DFT results

Task: estimate the SevenNet-0+D3(BJ) (machine-learned potential) result for Mg1 O6 S2 in R3, #146 (remark: without LO-TO splitting).
Answer: maximum zone-center phonon frequency (no LO-TO splitting) 1161 1/cm

Task: estimate the r2SCAN+D3(BJ) result for Al2 Mg1 Se4 in I-42m, #121 (-1.5% biaxial strain in the (001) plane) (remark: without LO-TO splitting).
Answer: maximum zone-center phonon frequency (no LO-TO splitting) 433 1/cm

Task: estimate the DFT (LDA) result for Br1 O1 Sr1 in C2/m, #12 (on the lattice of CaOBr) (remark: without LO-TO splitting).
Answer: maximum zone-center phonon frequency (no LO-TO splitting) 926 1/cm

Q: What does DFT (r2SCAN) give for HP3-silicon(IV) sulfide (remark: without LO-TO splitting)?
A: The maximum zone-center phonon frequency (no LO-TO splitting) is 546 1/cm.
Measurements on SiS2 (bulk chain structure of edge-sharing tetrahedra, Ibam) find a highest zone-centre phonon of 630 cm⁻¹ (Raman).

Task: estimate the DFT (r2SCAN) result for Ba1 Ga1 O8 P2 in C2/m, #12 (remark: has imaginary modes; without LO-TO splitting).
Answer: maximum zone-center phonon frequency (no LO-TO splitting) 1042 1/cm

Q: What does DFT (r2SCAN) give for As1 F1 Te1 in P6₃mc, #186 (remark: without LO-TO splitting)?
A: The maximum zone-center phonon frequency (no LO-TO splitting) is 293 1/cm.

Task: estimate the MACE-MPA-0 (machine-learned potential) result for Nb7Cu in P4/mmm (remark: without LO-TO splitting).
Answer: maximum zone-center phonon frequency (no LO-TO splitting) 209 1/cm

Task: estimate the DFT (r2SCAN) result for Ba3 O5 Sc2 Se1 in P4/mmm, #123 (remark: without LO-TO splitting).
Answer: maximum zone-center phonon frequency (no LO-TO splitting) 717 1/cm

Q: What does DFT-PBEsol give for Al1 B2 N3 in P3m1, #156 (at 5 GPa) (remark: without LO-TO splitting)?
A: The maximum zone-center phonon frequency (no LO-TO splitting) is 1178 1/cm.

Task: estimate the DFT-PBEsol result for Pt1 Rh1 Ru2 in P4mm, #99 (remark: without LO-TO splitting).
Answer: maximum zone-center phonon frequency (no LO-TO splitting) 227 1/cm

Q: What does DFT-PBEsol give for AgCdAlTe3 in Cm (remark: without LO-TO splitting)?
A: The maximum zone-center phonon frequency (no LO-TO splitting) is 323 1/cm.

Task: estimate the DFT-PBEsol result for Al2 Cu1 Ni1 Pt2 in R3m, #160 (remark: without LO-TO splitting).
Answer: maximum zone-center phonon frequency (no LO-TO splitting) 326 1/cm

Task: estimate the r2SCAN+rVV10 result for beta-cadmium(II) hydroxide (remark: without LO-TO splitting).
Answer: maximum zone-center phonon frequency (no LO-TO splitting) 3758 1/cm
Experiment gives it a highest zone-centre phonon of 3607 cm⁻¹ (powder, infrared absorption).

Q: What does MEAM (force field) give for Cu4 Ni5 in I4/mmm, #139 (remark: without LO-TO splitting)?
A: The maximum zone-center phonon frequency (no LO-TO splitting) is 268 1/cm.

Task: estimate the PBEsol+U result for Cl1 Eu2 H3 in P-3m1, #164 (remark: without LO-TO splitting).
Answer: maximum zone-center phonon frequency (no LO-TO splitting) 1043 1/cm

Q: What does DFT-PBEsol give for Al4 Cd1 Mg1 O8 in F-43m, #216 (remark: without LO-TO splitting)?
A: The maximum zone-center phonon frequency (no LO-TO splitting) is 803 1/cm.